| Compound | Space group | Case | measured | Theory | Remark | Result |
|---|---|---|---|---|---|---|
| VMoO₆H | P1 | - | - | r²SCAN, static, by perturbation theory | - | static powder SHG coefficient 38.64 pm/V; static-limit second-order nonlinear coefficient d for identical polarisations at the optimum orientation 77.24 pm/V |
| CrLi₃O₂F₂ | R3̄m | - | - | r²SCAN+U | - | calculated band gap 3.63 eV |
| Al₂GaP₃ | P3m1 | - | - | DFT-PBEsol | - | lowest zone-center optical phonon frequency (negative if imaginary) 78.49 cm^-1; mean κ_lat (T = 300 K) 44.68 W/m·K; 300 K lattice thermal conductivity (LTC) transverse to the c axis 50.58 W/m·K; lattice thermal conductivity κL along c at 300 K 32.87 W/m·K; average κL at 300 K (isotopically pure) 45.70 W/m·K |
| KSiBO₄ | R3̄m | - | - | r²SCAN+rVV10 | - | formation energy from the elements -2.76 eV per atom |
| SnIn₅Ni₂ | P4̄m2 | - | - | DFT-r2SCAN | - | cell volume per atom 21.6 A^3/atom |
| Ga₂Ni | P3̄m1 | - | - | MACE-MPA-0 (machine-learned potential) | - | lowest zone-center optical phonon frequency (negative if imaginary) 75.34 cm^-1 |
| WN2 | P63/mmc | - | - | DFT-r2SCAN | - | calculated Eg^dir 1.81 eV |
| Pb₃Ca | Pm3̄m | - | - | WC | doubtful: it includes the strain energy of another functional's geometry | enthalpy of mixing ΔH_mix with respect to pure Fm3̄m calcium and Fm3̄m lead -368.3 meV per atom |
| YK₂CsF₆ | F4̄3m | - | - | DFT-r2SCAN | - | mass density 3.36 g/cc; decomposition energy (negative if stable) 53 meV per atom; cohesive energy of the solid 4.72 eV per atom |
| PrOI | P4/nmm | - | - | DFT-PBE | - | mass density 5.32 g/cc; decomposition energy (negative if stable) -180 meV per atom |
| calcite-type manganese carbonate | - | transition: Néel | Curie-Weiss temperature -64.5 K | r²SCAN+U fit to orders | - | Curie–Weiss temperature ΘCW from exchange parameters fitted to magnetic orderings -49 K; width of the magnon spectrum from mapping the energies of magnetic orders onto a spin model 4 meV; magnon velocity vm by energy-mapping analysis 1.7 km/s |
| AlYb₂Si₂ | P4/mbm | - | volume 19.34 Å³/atom (diffraction) | PBEsol, at 300 K with vibrations | - | mean atomic volume at T = 300 K from the PBEsol functional with lattice vibrations 19.65 A^3/atom |
| rock-salt CaS | Fm-3m | -2% uniaxial strain along [001] | unstrained CaS (Fm-3m): band gap 4.4 eV | DFT-PBEsol | - | calculated band gap 2.09 eV |
| K3Sb | P63/mmc | - | - | DFT-PBEsol | - | isotropic shear modulus μ (Hill approximation) 6.83 GPa; E_VRH 17.44 GPa; single-crystal elastic constant C11 24.84 GPa; single-crystal elastic constant C12 11.48 GPa; single-crystal elastic constant C13 3.91 GPa |
| Na₂SO₄·H₂O | Pmn2₁ | - | - | DFT-PBEsol | - | minimum principal strain per unit electric field along the polar axis -4.3 pC/N; highest piezoelectric coupling k² for thickness-shear vibration 3.5 %; highest e31,f of a substrate-clamped film 0.28 C/m²; highest thin-film figure of merit for energy harvesting (e31,f²/ε) 1.5 GPa |
| LaZn2Al2 | I4/mmm | - | - | isotropic Eliashberg theory in PBEsol | - | superconducting transition temperature from isotropic Eliashberg theory 0.0 K |
| Ho₂B₃F₁₅ | Pc | - | - | DFT-HSE06 | 4f moments left out | total magnetic moment per atom 0.00 μB per atom |
| HfTiC₂ | I4₁/amd | with the lattice vectors of TiTaC₂ | - | DFT-PBEsol | - | N(E) within ~0.2 eV of EF 0.140 states/eV per atom |
| AlGaN₂ | P3m1 | - | - | DFT-HSE06 | - | calculated band gap 4.21 eV |
| MnV(BO3)2 | R-3 | - | - | r²SCAN+U | - | maximum on-site magnetic moment 4.25 μ_B; saturation magnetization 0.00 T; FM stabilisation energy against the most favourable competing order -3 meV per magnetic atom |
| NiAs-type SnIr | P6₃/mmc | (0001) biaxial strain, ε = +1.6% | - | DFT-PBE | - | N(E) within ~0.2 eV of EF 0.474 states/eV per atom; mean Fermi speed 6.719 10⁵ m/s; strain energy per atom 6.706 meV per atom; avg. in-plane stress (+ = tension) 3.487 GPa |
| LaBiOSe2 | R-3m | - | - | HSE06+D3 | - | calculated Eg^dir 1.46 eV; mass density 7.31 g/cc |
| Th₃BiO₂N₂ | P4̄m2 | - | - | DFT-r2SCAN | - | formation energy from the elements -2.60 eV per atom |
| CsCl-type GaRu | - | - | - | DFT-r2SCAN | - | N(E) within ~0.2 eV of EF 0.835 states/eV per atom; mean Fermi speed 5.084 10⁵ m/s; intraband plasma frequency ωp (isotropic average) 7.606 eV; directionally averaged resistivity–mean free path product 5.827 10⁻¹⁶ Ω m² |
| ceria (CeO₂) | Fm3̄m | - | volume 13.19 Å³/atom (295 K, diffraction) | PBE+D3(BJ) | - | cell volume per atom 13.5 A^3/atom |
| lutetium arsenate | Cmcm | - | - | DFT-r2SCAN | - | εs 11.6 |
| EuRu2Si2 | I4/mmm | - | - | DFT-r2SCAN | - | mass density 7.84 g/cc; decomposition energy (negative if stable) -118 meV per atom; cohesive energy of the solid 5.64 eV per atom; Fermi-level density of states 0.66 per eV per atom |
| Al15AsO24 | R3 | - | - | DFT-r2SCAN | without LO-TO splitting | ω_max(Γ) 799 cm^-1 |
| thorium silicate | I4₁/amd | temperature: 600 | - | Boltzmann equation in PBEsol | - | average lattice thermal conductivity at 600 K from the Boltzmann transport equation (PBEsol) 7.06 W/m·K; phonon thermal conductivity κph in the direction where it is lowest, from the Boltzmann equation with the PBEsol functional at 600 K 6.59 W/m·K; ratio of highest to lowest directional lattice thermal conductivity at 600 K from the Boltzmann transport equation with PBEsol 1.21; average phonon linewidth-to-frequency ratio at 600 K from the Boltzmann transport equation with PBEsol 2.3 %; interband tunnelling share of κ_lat at 600 K (Boltzmann equation, PBEsol functional) 6 % |
| Ni₄CeB | P6/mmm | - | - | DFT-PBE | - | mass density 8.41 g/cc; decomposition energy (negative if stable) -19 meV per atom; cohesive energy of the solid 5.40 eV per atom; Fermi-level density of states 0.90 per eV per atom |
| PbMgGe₂N₄ | Cm | 2.5 GPa | - | HSE06@PBE | - | calculated band gap 2.02 eV |
| FeMn₃Nb₂ | Ama2 | - | - | DFT-r2SCAN | - | cell volume per atom 14.3 A^3/atom |